DFT results

Sr2Zn7In in P-4m2 / r2SCAN / elastic tensor component C11: 95.7 GPa / elastic tensor component C12: 20.0 GPa / elastic tensor component C13: 46.2 GPa / elastic tensor component C33: 76.4 GPa / elastic tensor component C44: 32.2 GPa / elastic tensor component C66: 22.9 GPa
Pd5Al3 in Pbam, absolute temperature 600 K / r2SCAN / heat-carrier mean free path (median): 5.1 nm / median group velocity of heat-carrying phonons: 2.2 km/s / median phonon lifetime (heat-carrying modes): 2.2 ps
Mn2RuSi in F-43m / r2SCAN / modulus of rigidity (G): 57 GPa / Young's modulus (Y): 151 GPa
La5CoIn in P4/mmm / r2SCAN / ΔHf: -0.19 eV atom⁻¹
C5H17N2NaO11P2 in P-1 / r2SCAN+rVV10 shifted to the HSE06 gap / long-wavelength limit of the optical refractive index n∞: 1.60 / optical permittivity ε_opt: 2.55 / index of refraction n for 589 nm light: 1.61 / static electronic birefringence: 0.104 / birefringence at 589 nm: 0.113 / reciprocal dispersive power: 55
Ba3MgIr2O9 in P6_3/mmc / r2SCAN (remark: may be too low, without LO-TO splitting) / ω_max: 745 cm-1
orthorhombic SiSe2 in Ibam / r2SCAN+rVV10 / orientation-averaged linear expansion coefficient α(300 K): 30.0 ppm/°C / mean Gruneisen coefficient γ(300 K): 0.79 / thermal pressure coefficient at 300 K: 1.0 MPa/K / volumetric expansion from zero-point vibrations relative to the static lattice: 0.39 % of volume / equilibrium volume at 300 K: 28.77 Å^3/atom / crystal density (300 K): 3.58 g/cc; vs lab value: volume = 28.25 Å³/atom (diffraction), density = 3.65 g/cm³
GeSb3Se6 in R3 / r2SCAN+rVV10 / Fermi-level DOS projected onto Ge 4s orbitals (per eV per Ge atom): 0.44 / Fermi-level DOS projected onto Ge 4p orbitals (per eV per Ge atom): 0.27 / Fermi-level DOS projected onto Sb 5s orbitals (per eV per Sb atom): 0.059 / Fermi-level DOS projected onto Sb 5p orbitals (per eV per Sb atom): 0.055 / Fermi-level DOS projected onto Se 4p orbitals (per eV per Se atom): 0.32